First-principles data

[r²SCAN+rVV10, for the best-conducting or the mean polarisation] Ti2CF2 [R-3m] (remark: above a zero of ε1 at 2.72 eV that is too damped to count): energy of the lowest plasmon for the best-conducting or the mean polarisation = 7.82 eV
[r²SCAN] InGaSe2 [P4/mmm], Sb substituting for Se (next to 2 Ga and 4 In), 1 in 16: density of states within about 0.4 eV of the Fermi level = 0.344 states/eV per atom
[r²SCAN] W3Ni [Pm-3m]: elastic Debye temperature = 299.2 K
[PBEsol with the coupling to phonons] MgTlIn2 [P4/mmm]: Sommerfeld coefficient γ = 6.17 mJ/(mol K²)
[GW (G₀W₀@PBE)] stishovite (silica): calculated smallest direct gap = 7.938 eV [observed: optical gap 8.75 eV (single crystal, 290 K, optical absorption threshold)]
[r²SCAN] Li6MgBr6Cl2 [Imm2]: electronic permittivity = 3.07, lowest optical vibration at Γ = 63 cm⁻¹, highest vibration at Γ, with the longitudinal shift = 380 cm⁻¹
[r²SCAN] NaTaW2S6 [P-62m]: energy of formation = -1.14 eV per atom
[r²SCAN, of the electrons alone, at long wavelengths] zircon-type holmium orthovanadate: refractive index = 2.000, birefringence = 0.190
[r²SCAN] NbZn2Ge [I4/mmm]: density = 7.90 g/cm³, cohesive energy = 3.46 eV/atom, states at Fermi level = 0.408 per eV per atom
[r²SCAN] CsTaB2O6 [Pmn21]: net moment = 0.00 μB per atom
[GGA-PBE] LaRuSi [P4/nmm]: calculated band gap = 0.00 eV
[r²SCAN] Y2Fe8Co9 [P6/mmm]: net moment = 1.91 μB per atom